Computed values

When Zr9VO20 in P1 is calculated with r2SCAN+U and HSE06, the highest electromechanical coupling k² in the thickness-shear mode is 2.5 %, the largest effective e31 of a substrate-clamped film is 0.63 C/m² and the energy harvesting figure of merit in the optimum orientation is 2.7 GPa. We ran PBEsol+SOC on Ba2CuB2O6 in R-3m and found that its magnetic moment is 0.09 μ_B/atom. We ran r2SCAN on UNiSb2 in P4/nmm and found that its Vzz at the Ni nucleus is 1.30 ×10²¹ V/m², its asymmetry parameter of the electric field gradient at Ni is 0.00, its Ni quadrupolar coupling constant CQ (absolute value) is 5.09 MHz and its highest Ni NQR frequency is 2.54 MHz. When tin(II) selenide (SnSe) in Pnnm is calculated with HSE06, the mean atomic volume is 28.2 Å^3/atom. Measurements on SnSe (Fm-3m) find a volume of 27.27 Å³/atom (diffraction).